Computed values

formula; space group; method; atomic volume [Å³ per atom]; expt.
Rb₃Na₃MnBr₈; #166; r2SCAN+U+rVV10; 33.0; -
MgScS2; Fd-3m; r2SCAN+rVV10; 17.5; -
VP2O7; Fdd2; r2SCAN+U; 12.8; VP2O7 (P21): volume 12.38 Å³/atom (diffraction)
RbCeBr3; Pnma; r2SCAN+U; 34.7; -
MgBe₁₅Sn₁₆P₃₂; #81; r²SCAN; 20.2; -
BaTa₂V₂O₁₁; #166; r²SCAN; 15.7; -
ordered Mg₀.₅Cd₀.₅Ge₂; #10; MACE-MPA-0 (machine-learned potential); 22.0; -
Zr5Ga; Cmmm; r²SCAN; 21.5; -